Calculated properties

1. Nb4Ir3Rh [Pmmm, no. 47]: PBEsol formation energy -0.51 eV per atom
2. MgMn4O4F6 [P1, no. 1]: r2SCAN+U formation energy -2.61 eV per atom
3. Ag3MnBr7 [Cm, no. 8]: r2SCAN+U+rVV10 formation energy -0.51 eV per atom
4. bowieite (rhodium sesquisulfide): revPBE formation energy -0.40 eV per atom [observed: formation enthalpy = -243 kJ/mol (orthorhombic, 298 K)]
5. BiTeF [P63mc, no. 186]: LDA formation energy -1.20 eV per atom
6. Nd6Ni2In [Immm]: PBE formation energy -0.27 eV per atom
7. LaY4Se6 [Cmcm, no. 63]: r2SCAN+rVV10 formation energy -2.18 eV per atom
8. Y5Sn3 [P63/mcm, no. 193]: PBEsol formation energy -0.84 eV per atom [observed: formation enthalpy = -582.4 kJ/mol (calorimetry)]
9. SrAcOsO6 [P-31c]: r2SCAN formation energy -2.27 eV per atom
10. Ba4Cd2Sb3P [Cm]: LDA (remark: doubtful: it includes the strain energy of another functional's geometry) formation energy -0.86 eV per atom
11. YBi2Cu2O4Se2 [I4/mmm, no. 139]: r2SCAN formation energy -1.54 eV per atom
12. InAl2BP4 [P3m1]: optB88-vdW (remark: doubtful: it includes the strain energy of another functional's geometry) formation energy -0.28 eV per atom
13. Sc3HfN4 [Cmmm, no. 65]: r2SCAN formation energy -2.18 eV per atom
14. Co4Rh2O9 [P-3c1]: r2SCAN formation energy -1.16 eV per atom
15. Ag3B6O10I [Pnma, no. 62]: r2SCAN formation energy -2.01 eV per atom
16. FeIrGa [P-62m, no. 189]: PBEsol formation energy -0.18 eV per atom
17. Mg2CuZn3 [P63/mmc, no. 194]: r2SCAN formation energy -0.18 eV per atom
18. RbNaAgAs [P21/m, no. 11]: r2SCAN+rVV10 formation energy -0.43 eV per atom
19. Ru3MoN2 [P3m1, no. 156]: MS1 formation energy 0.48 eV per atom
20. TiAuGa [F-43m, no. 216]: r2SCAN formation energy -0.48 eV per atom
21. CsNiRhF6 [P312, no. 149]: r2SCAN+U formation energy -2.29 eV per atom
22. LuIrH3 [Cmcm]: r2SCAN formation energy -0.70 eV per atom
23. BaMg2O3 [Immm, no. 71]: PBEsol formation energy -2.68 eV per atom
24. LuRuGe2 [Pbam, no. 55]: r2SCAN formation energy -0.68 eV per atom